NaNCO (R3m), at 7.5 GPa / PBEsol / hole effective mass mh* harmonically averaged over directions 1.898 m_0 / c11 67.45 GPa / c12 46.60 GPa / c13 59.65 GPa / c33 182.1 GPa
Sc3GaInN5 (Fmm2) / r²SCAN (remark: doubtful) / hole effective mass mh* harmonically averaged over directions 0.497 m_0
zinc-blende ZnS (F4̄3m), -1.5% isotropic strain within the (001) plane / r²SCAN / hole effective mass mh* harmonically averaged over directions 0.400 m_0 / strain energy 2.569 meV/atom / average in-plane normal stress (+ tensile, − compressive) -1.462 GPa; vs measured: unstrained ZnS (zincblende, F-43m): hole mass 0.59 m_e (300 K)
GeSi₃ (R3m) / PBEsol / hole effective mass mh* harmonically averaged over directions 0.186 m_0 / isotropic shear modulus μ (Hill approximation) 59.71 GPa / E_VRH 145.9 GPa / c11 175.1 GPa / c12 48.61 GPa
wurtzite zinc monoxide (P6₃mc) / PBE / hole effective mass mh* harmonically averaged over directions 0.398 m_0; vs measured: hole mass 0.59 m_e (wurtzite, single value)
copper monochloride (F4̄3m), with the lattice vectors of CuBr / GLLB-SC / hole effective mass mh* harmonically averaged over directions 1.136 m_0; vs measured: unstrained CuCl (F-43m): hole mass 1.8 m_e (from exciton reduced and total masses, exciton spectroscopy)
B3 beryllium telluride / GLLB-SC / hole effective mass mh* harmonically averaged over directions 0.295 m_0
ZnGeN2 (R-3m), +2.4% biaxial strain in the (0001) plane, other dimensions held / PBEsol / hole effective mass mh* harmonically averaged over directions 0.639 m_0 / strain energy 16.98 meV/atom / average in-plane normal stress (+ tensile, − compressive) 12.17 GPa
bismuth oxyselenide (I4/mmm), +0.75% isotropic strain within the (001) plane / PW91 / hole effective mass mh* harmonically averaged over directions 0.495 m_0; vs measured: unstrained Bi2O2Se (I4/mmm): hole mass 0.3 m_e (single crystal, transverse, ARPES)
Sc₅In₂N₇ (I4/mmm), +2% isotropic strain within the (110) plane / r²SCAN (remark: doubtful) / hole effective mass mh* harmonically averaged over directions 0.407 m_0
Al2AsSb (P-4m2) / PBEsol / hole effective mass mh* harmonically averaged over directions 0.185 m_0 / isotropic shear modulus μ (Hill approximation) 33.17 GPa / E_VRH 84.37 GPa / c11 112.5 GPa / c12 26.24 GPa
NaCl-type calcium monosulfide / PBE+D3(BJ) / hole effective mass mh* harmonically averaged over directions 0.489 m_0
TiSiC₂ (P4̄m2), -1% isotropic strain within the (110) plane / PBE / hole effective mass mh* harmonically averaged over directions 1.183 m_0
InAlN₂ (R3̄m) / PBEsol (remark: doubtful) / hole effective mass mh* harmonically averaged over directions 0.699 m_0
GeSiC₂ (P6̄m2) / PBE+D3(BJ) / hole effective mass mh* harmonically averaged over directions 0.528 m_0 / isotropic shear modulus μ (Hill approximation) 54.53 GPa / E_VRH 135.5 GPa / c11 478.8 GPa / c12 159.2 GPa
Ga2GeSiO7 (Cm) / r²SCAN (remark: doubtful) / hole effective mass mh* harmonically averaged over directions 2.056 m_0
InGa3SeS3 (P3m1) / r2SCAN+D3(BJ) / hole effective mass mh* harmonically averaged over directions 0.385 m_0
Cd₂SSe (P4̄m2), -1.6% isotropic strain within the (001) plane / PBE / hole effective mass mh* harmonically averaged over directions 0.205 m_0 / strain energy 2.202 meV/atom / average in-plane normal stress (+ tensile, − compressive) -0.754 GPa
cubic perovskite barium metastannate, at 5 GPa / r2SCAN+D3(BJ) (remark: doubtful) / hole effective mass mh* harmonically averaged over directions 1.001 m_0
cubic perovskite CsCaF3 (Pm-3m) / optB88-vdW (remark: doubtful) / hole effective mass mh* harmonically averaged over directions 3.611 m_0
Zr₃GeO₈ (Pmmm), +3% [010] uniaxial strain / r²SCAN / hole effective mass mh* harmonically averaged over directions 2.177 m_0 / strain energy 11.29 meV/atom / uniaxial normal stress (compression negative) 10.08 GPa
rubidium azide (P4/mmm) / r²SCAN / hole effective mass mh* harmonically averaged over directions 2.181 m_0
ZrSiC₂ (P3m1) / LDA (remark: doubtful) / hole effective mass mh* harmonically averaged over directions 0.371 m_0
zinc-blende gallium mononitride / PBEsol / hole effective mass mh* harmonically averaged over directions 0.353 m_0; vs measured: GaN (P63mc): hole mass 0.6 m_e (300 K)